| formula | space group | case | method | remark | result | experiment |
|---|---|---|---|---|---|---|
| NbP4O12 | C2/c | at 300 K | r2SCAN | - | isochoric volumetric heat capacity 1.95 MJ/(m³ K) | - |
| Mg4MoPt15 | P4/mmm | - | r2SCAN | - | ηQ(Mo) 0.00 | - |
| LiNbO3-type TaLiO3 | - | on the r2SCAN structure | HSE06 with spin-orbit coupling | - | calculated direct band gap 5.33 eV | smallest direct gap 4.9 eV (298 K) |
| NbMoPd6 | Pmm2 | - | r2SCAN | metallic, and in good metals electrons carry most of the heat | ratio of bulk to shear moduli (K/G) 2.87; P-wave velocity VP 5.33 km s⁻¹; S-wave velocity VS 2.60 km s⁻¹; average sound velocity 2.92 km s⁻¹; Debye temperature TD 352 K; κL,min 0.96 W m-1 K-1 | - |
| alpha-Al2O3 | R-3c | (F_O–Ca_Al) defect complex | HSE06 | - | pairing energy (Ca_Al^1+ + F_O^1+ → (Ca_Al-F_O)^2+, energy released on pairing) 0.24 eV; pairing energy (Ca_Al^0 + F_O^1+ → (Ca_Al-F_O)^1+, energy released on pairing) 0.59 eV; pairing energy (Ca_Al^1- + F_O^1+ → (Ca_Al-F_O)^0, energy released on pairing) 0.90 eV; pairing energy (Ca_Al^1- + F_O^1- → (Ca_Al-F_O)^2-, energy released on pairing) 0.64 eV | - |
| IrNiLa2 | Amm2 | - | r2SCAN | metallic, and in good metals electrons carry most of the heat | ratio of bulk to shear moduli (K/G) 3.88; P-wave velocity VP 3.28 km s⁻¹; S-wave velocity VS 1.44 km s⁻¹; average sound velocity 1.62 km s⁻¹; Debye temperature TD 169 K; κL,min 0.42 W m-1 K-1 | - |
| cubic W2HfO8 | - | vanadium at the Hf position | HSE06 | - | donor level (1+/0) above Ev 1.72 eV; donor level (1+/0) below Ec 3.71 eV; acceptor level (0/1-) above Ev 2.75 eV; acceptor level (0/1-) below Ec 2.69 eV; double acceptor level (1-/2-) above Ev 4.70 eV; double acceptor level (1-/2-) below Ec 0.74 eV | - |
| Zr2Y2Se3S3 | Pm | - | HSE06 | - | E_form -1.85 eV per atom | - |
| ZnCaP | C2/m | +3% uniaxial strain along [010], other dimensions held | PET-MAD-S 1.6+D3(BJ) (machine-learned potential) | without LO-TO splitting | highest Γ-point phonon frequency 281 cm^-1 | - |
| NbBaF6 | P-1 | - | r2SCAN | - | elastic modulus c11 58.7 GPa; elastic modulus c12 34.5 GPa; elastic modulus c13 31.2 GPa; elastic modulus c22 69.3 GPa; elastic modulus c23 30.7 GPa; elastic modulus c33 57.5 GPa | - |
| ScGdRb2O4 | P2/m | - | an estimate of Ce³⁺'s light (PBEsol ΔSCF and a learned potential's force constants) | - | estimated ΔE_Stokes(Ce³⁺) 0.25 eV; estimated PL linewidth of each Ce(III) doublet component at room temperature 217 meV | - |
| Nb3Ga/diamond(111) contact | - | - | r2SCAN | - | specific interface energy γi 3.19 J/m² | - |